First-principles data

HSE predicts that the V_Sr defect in Ba2SrSeO6 (space group Fm-3m) has a (2+/+) charge transition level below the CBM of 3.70 eV.

r²SCAN gives CoIrAl2 (space group P4/mmm) a density of states at the Fermi energy of 0.16 per eV per atom.

r²SCAN gives GaAl3O6 (space group P-1) a calculated VBM–CBM gap of 4.7 eV. Experiment gives GaAl3O6 (alloy, R-3c) a band gap of 7.88 eV (film, XPS energy-loss onset).

r2SCAN+rVV10 predicts that Ga3S4 (space group P1) has a formation energy per atom of -0.8 eV per atom.

r²SCAN predicts that Co3Ni (space group Pmmn) has a volume-specific absorption cross-section σ_abs/V of a small sphere in H₂O (400–700 nm) of 10 μm²/μm³ and a volume-specific absorption cross-section σ_abs/V of a small sphere in H₂O (700–1350 nm) of 3.6 μm²/μm³.

r²SCAN gives LaSi2 (space group P6/mmm) an average Bader volume per La atom of 22.5 Å3 and an average Bader volume per Si atom of 21.3 Å3.

r2SCAN+U gives SrCoIrO6 (space group P312) an EFG Vzz (Sr) of -4.27 ×10²¹ V/m², a quadrupole asymmetry parameter for strontium of 0.39, a magnitude of the Sr quadrupole coupling constant of 31.5 MHz, a highest NQR transition frequency for Sr of 5.18 MHz and an EFG Vzz (Co) of 1.82 ×10²¹ V/m².

r²SCAN gives the Tm2ZnS4(100) surface (space group Pnma) (Tm termination above 2 S, from the bulk band edges) (remark: 4f levels left out) an E_vac − E_VBM of 6.8 eV.